Calculated properties

NpRh₂Ge₂ (space group I4/mmm), +0.5% biaxial strain in the (110) plane
functional: AM05
net moment: 0.82 μB per atom

alpha-zirconium diiodide, Se_I, site 2e at 0.95 0.25 0.65, in the growth that favours it most
functional: r²SCAN+rVV10 with HSE06 band edges
formation energy with Fermi level in mid gap: 0.68 eV

NiPt (space group Pmma)
functional: r²SCAN
largest atomic moment: 0.99 μB
magnetisation: 0.56 T
size of the spin polarisation at Fermi level: 55 %
lead of parallel spins over the best other order: 44 meV per magnetic atom
experiment: Ni0.5Pt0.5 (alloy, Fm-3m): ordered moment = 0.28 μB (for Ni, magnetic diffuse neutron scattering), saturation moment per atom = 0.22 μB (average moment per atom)

NiAl₁₅W₈O₄₈ (space group C2)
functional: HSE06
density: 6.73 g/cm³
energy above competing phases: 81 meV/atom

Ba₃Hf₂MnO₉ (space group P-3m1)
functional: r²SCAN
net moment: 0.20 μB per atom

NaNiH₃ (space group Pm-3m), at 300 K
functional: r²SCAN
frequency below which heat is carried (50%): 148 cm-1
frequency below which heat is carried (90%): 231 cm-1

Mg₃Rh₂Zn₄ (space group C2/m)
functional: r²SCAN
unscreened plasma energy of free electrons: 4.82 eV
least unscreened plasma energy over polarisations: 4.51 eV
lowest plasmon: 14.58 eV
plasmonic quality −ε1/ε2 at 633 nm: 0.03
sunlight absorbed by an opaque piece: 41 %
daylight through a 10 nm film: 26 %

C₁₅H₁₀MnO₇ (space group C2/c)
functional: HSE06
calculated least direct gap: 2.59 eV

calcium carbonate (space group P2₁)
functional: r²SCAN
volume: 11.9 Å³ per atom
experiment: CaCO3 (R-3c): volume = 12.27 Å³/atom (diffraction)

BiNbSe₂ (space group R-3m)
functional: r²SCAN
quadrupole coupling size (Nb): 57.6 MHz
highest NQR line (Nb): 9.61 MHz
field gradient Vzz (Se): 8.10 ×10²¹ V/m²
field gradient's asymmetry (Se): 0.00

Pna2₁ CdP₂(100)/Fm-3m ZrO₂(110) stack
functional: r²SCAN+rVV10 with HSE06 band edges
valence offset (film less substrate): 2.40 eV
conduction offset (film less substrate): -0.48 eV

Li₂ZnSnSe₄(110) slab (space group I-42m)
functional: r²SCAN+rVV10
surface energy: 0.64 J/m²

ZrMnO₄ (space group P2₁/c), on the lattice of TiMnO4
functional: PBEsol+DMFT
largest lasting moment of a d shell in the paramagnet: 2.877 μB
largest instantaneous moment of a d shell: 3.086 μB

K2(HCO3)F·H2O (space group P21/m)
functional: r²SCAN
distance to the next valence band: 0.00 eV

CaIr3P2 (space group C2/m)
functional: r²SCAN
plasma frequency: 2.67 eV
rms Fermi velocity: 3.80 ×10⁵ m/s
resistivity times mean free path: 27.5 ×10⁻¹⁶ Ω m²
lowest plasma frequency: 1.48 eV
highest plasma frequency: 3.24 eV
resistivity times mean free path along best axis: 18.2 ×10⁻¹⁶ Ω m²

La₂Pt₃AlSi₄ (space group P-4m2)
functional: r²SCAN
colour CIELAB (L*): 73
colour CIELAB (a*): 0.00
colour CIELAB (b*): 0.00
colour CIELAB (C*): 1

YNi2Al2 (space group I4/mmm)
functional: r²SCAN
mean Bader charge (Y): 1.72 e
mean Bader charge (Ni): -2.28 e
mean Bader charge (Al): 1.42 e

ZrCo5 (space group F-43m), Au substituting for Co (16-fold site), 1 in 20
functional: r²SCAN
substitution energy: -0.46 eV

Pm-3m AuZn(110)/P-43m Cu₃TaSe₄(110)
functional: r²SCAN+rVV10
remark: this method failed a lab check: work of separation
work of separation: 1.05 J/m²

Zn₅Se₄S (space group P3m1)
functional: r²SCAN
hole mass (in the ab plane): 0.75 m_e

Y₂ScSnC (space group P4/mmm)
functional: r²SCAN
mean Bader basin volume (Y): 16.4 Å³
mean Bader basin volume (Sc): 12.8 Å³
mean Bader basin volume (Sn): 44.1 Å³
mean Bader basin volume (C): 19.1 Å³

NaBa₂O₆Br (space group Fm-3m)
functional: PBEsol
Poisson's ratio (Hill average): 0.258
longitudinal speed of sound in a polycrystal: 5.250 km/s
transverse speed of sound in a polycrystal: 2.999 km/s
elastic Debye temperature: 416.2 K

ZrAg₂Zn (space group P4mm)
functional: r²SCAN
wavelength (dip in reflectance): 400 nm
reflectance (dip in reflectance): 38 %

MgZrCu4 (space group F-43m)
functional: r²SCAN
volume: 14.3 Å³ per atom